Calculated properties

HgAg<sub>2</sub>SiTeS<sub>3</sub> (Cm) / r²SCAN with spin–orbit coupling (remark: The undoped crystal's own electrons and holes change the coefficient by 10 μV/K or more up to 10¹⁸ per cm³ at 600 K and up to 10¹⁹ at 900 K, and the second set's often at heavier doping and lower temperature too. Those values, of which some even have their sign reversed, hang on the gap, and on giving electrons and holes the same relaxation time. r2SCAN usually makes a gap too narrow. HSE06 gives these bands a gap of 1.09 eV) / intrinsic σ/τ at 300 K 3.7e-05 ×10¹⁸ per Ω m s / intrinsic σ/τ at 600 K 0.023 ×10¹⁸ per Ω m s / intrinsic σ/τ at 900 K 0.24 ×10¹⁸ per Ω m s
TaC (P63/mmc) / r²SCAN+rVV10 / atomic volume 11.2 Å³ per atom [lab value: TaC (Fm-3m): volume = 11.04 Å³/atom (diffraction)]
AgSrAs (P6<sub>3</sub>/mmc) / r2SCAN meta-GGA / V<sub>zz</sub> at the Sr nucleus -0.117 ×10²¹ V/m² / (V<sub>xx</sub> − V<sub>yy</sub>)/V<sub>zz</sub> at the Sr site 0.00 / magnitude of C<sub>Q</sub>(Sr) 0.862 MHz / highest Sr NQR frequency 0.144 MHz / V<sub>zz</sub> at the Ag nucleus 19.2 ×10²¹ V/m² / (V<sub>xx</sub> − V<sub>yy</sub>)/V<sub>zz</sub> at the Ag site 0.00
Ag<sub>6</sub>SrO<sub>4</sub> (Pnna) / r2SCAN meta-GGA / electron effective mass m* 1.10 mₑ
L12 Pd<sub>3</sub>Ti / HSE06 hybrid DFT / E<sub>f</sub> -0.77 eV atom⁻¹ [lab value: Pd3Ti (P63/mmc): formation enthalpy = -260 kJ/mol, or -0.6737 eV/atom (powder, direct synthesis calorimetry)]
Fe2AuAl (P4mm) / r2SCAN meta-GGA / ε<sub>1</sub> at 633 nm -2.4 / Im(ε) at 633 nm 18
Ge<sub>5</sub>Se<sub>4</sub>S (C2/m), n-type carriers / HSE06 with spin–orbit coupling / largest ratio of power factor to scattering time at 300 K 12 ×10¹⁰ W/(m K² s) / largest ratio of power factor to scattering time at 600 K 49 ×10¹⁰ W/(m K² s) / largest ratio of power factor to scattering time at 900 K 110 ×10¹⁰ W/(m K² s)
CoPt2Ge4 (C2/m) / r2SCAN meta-GGA / modulus of the Co atomic spin moment with SO coupling 0.88 μB
BaSr2RuO5 (Immm) / r2SCAN meta-GGA / DOS at the Fermi level 0.10 per eV per atom
La2IrIn8 (P4/mmm) / r2SCAN meta-GGA / a-axis resistivity at 300 K 18 micro-ohm cm / ρ<sub>c</sub>(300 K) 47 micro-ohm cm
Ga<sub>4</sub>Ti<sub>2</sub>Zr(110) slab (I4/mmm), ZrGa<sub>2</sub> termination above Ga / r2SCAN meta-GGA / vacuum work function 4.22 eV
Cs<sub>2</sub>GeS<sub>3</sub> (C2/m) / DFT (PBEsol) / hole effective mass (harmonic mean over directions) 1.718 mₑ / G<sub>VRH</sub> 6.34 GPa / modulus of elasticity (Hill average) 16.72 GPa / highest Γ-point phonon frequency of the simulation cell 421.2 cm⁻¹ / ν<sub>H</sub> 0.319 / polycrystalline P-wave velocity 2.569 km s⁻¹
Nb<sub>2</sub>FeMg<sub>2</sub>O<sub>8</sub> (C2/c) / r²SCAN+U / m<sub>e</sub>* at 28° from the ab-plane normal 2.2 mₑ / electron effective mass along an axis tilted 13 degrees from [10−1] 2.9 mₑ / m<sub>e</sub>*[010] 11 mₑ
SnHfCrO<sub>6</sub> (P-31c) / r²SCAN+U / hole eff. mass (ab plane) 6.8 mₑ / m*<sub>h</sub>,∥c 1.6 mₑ
C<sub>12</sub>H<sub>12</sub>N<sub>10</sub>NiO<sub>4</sub>S<sub>2</sub> (P-1) / r²SCAN+rVV10 / electron effective mass m* 8.20 mₑ
lithium indium ditelluride (R-3m) / r2SCAN meta-GGA / E<sub>f</sub> -0.66 eV atom⁻¹
IrNi<sub>4</sub>Hf (F-43m) / r2SCAN meta-GGA / imaginary part of the interband dielectric function at 3 eV 11 / imaginary part of the interband dielectric function at 5 eV 7.7
lanthanum scandium oxide (I4/mcm) / r2SCAN meta-GGA / magnetic moment 0.00 μ_B/atom
TiZrS<sub>6</sub> (Pm), applied [010]–[001] shear of +3.6% / PET-OMat-S+D3(BJ) (machine-learned potential) / frequency of the lowest Γ-point optical mode (negative values denote imaginary frequencies) 72.22 cm⁻¹
ilmenite-type cadmium metagermanate, T/K = 600 / r2SCAN meta-GGA / cubic force at classical thermal amplitudes (% of harmonic) 19 / percentage contribution of four-phonon processes to the scattering of heat-carrying phonons 13 / 100 × κ<sub>C</sub>/(κ<sub>P</sub> + κ<sub>C</sub>) 12
Al<sub>4</sub>As<sub>3</sub>Sb (Amm2), neutral antimony vacancy, 48-site supercell / HSE06 hybrid DFT / calculated max. energy gap near E<sub>F</sub> 0.993 eV / calculated occupied-unoccupied gap 0.000 eV
Cu<sub>2</sub>AgNi (P4/mmm), neutral copper vacancy, 32-site supercell / AM05 / D(E) averaged from about 0.4 eV below to about 0.4 eV above E<sub>F</sub> 0.786 states/eV per atom
FeRh6Al5 (Cmmm) / r2SCAN meta-GGA / worst-axis ρ<sub>0λ</sub> 42.3 ×10⁻¹⁶ Ω m²
AgMgNiF6 (C2/c), at 300 K / r²SCAN+U / lattice thermal conductivity κ<sub>L</sub> of an individual 100 nm crystallite along the a axis 4.1 W/mK / intragranular κ<sub>lat</sub> along the b axis (grain size 100 nm) 3.2 W/mK / c-axis lattice thermal conductivity of a single 100 nm grain 2.5 W/mK
RbSiH (P21/m) / r²SCAN+rVV10 / E<sub>f</sub> -0.16 eV atom⁻¹
NbAu4Ag (P4/mmm) / r2SCAN meta-GGA / atomic volume 17.5 Å³ per atom
CuLaBa<sub>3</sub>As<sub>4</sub> (Pmn2<sub>1</sub>), ISPIN = 1 / r2SCAN meta-GGA / E<sub>f</sub> -1.20 eV atom⁻¹
Al<sub>2</sub>Mg<sub>2</sub>S<sub>5</sub> (P-3m1), sulfur-on-aluminum antisite defect, optimal growth conditions for forming the defect / r²SCAN+rVV10 with HSE06 band edges / formation energy in the 0 charge state with the Fermi level at the valence band maximum 1.40 eV / formation energy in the -1 charge state with the Fermi level at the valence band maximum 2.47 eV / formation energy in the -2 charge state with the Fermi level at the valence band maximum 4.44 eV / formation energy in the -3 charge state with the Fermi level at the valence band maximum 6.47 eV
Ca<sub>2</sub>Ba<sub>2</sub>P<sub>2</sub>S (I4/mmm) / r²SCAN with spin–orbit coupling (remark: The undoped crystal's own electrons and holes change the coefficient by 10 μV/K or more up to 10¹⁹ per cm³ at 900 K, and the second set's often at heavier doping and lower temperature too. Those values hang on the gap, and on giving electrons and holes the same relaxation time. r2SCAN usually makes a gap too narrow. HSE06 gives these bands a gap of 1.13 eV) / 600 K thermoelectric power (TEP) without doping -270 uV/K / 900 K thermoelectric power (TEP) without doping -226 uV/K
PuCr<sub>2</sub>K<sub>2</sub>S<sub>6</sub> (C2/m) / r2SCAN meta-GGA / conduction-band effective mass along a 1.6 mₑ / m<sub>e</sub>*[010] 6.7 mₑ / electron effective mass perpendicular to the ab plane 46 mₑ
Im-3m sodium(111) on top of P6<sub>3</sub>mc aluminum nitride (0001)A, fit 3 / r²SCAN+rVV10 / d<sub>min</sub> (film–substrate) 2.29 angstrom
Cmcm HfGe2(010) on F-43m CdS(100) / r²SCAN+rVV10 with HSE06 band edges (remark: this method failed a lab check: a barrier's change between two metals on one substrate) / n-type Schottky barrier 0.79 eV / p-type Schottky barrier 1.32 eV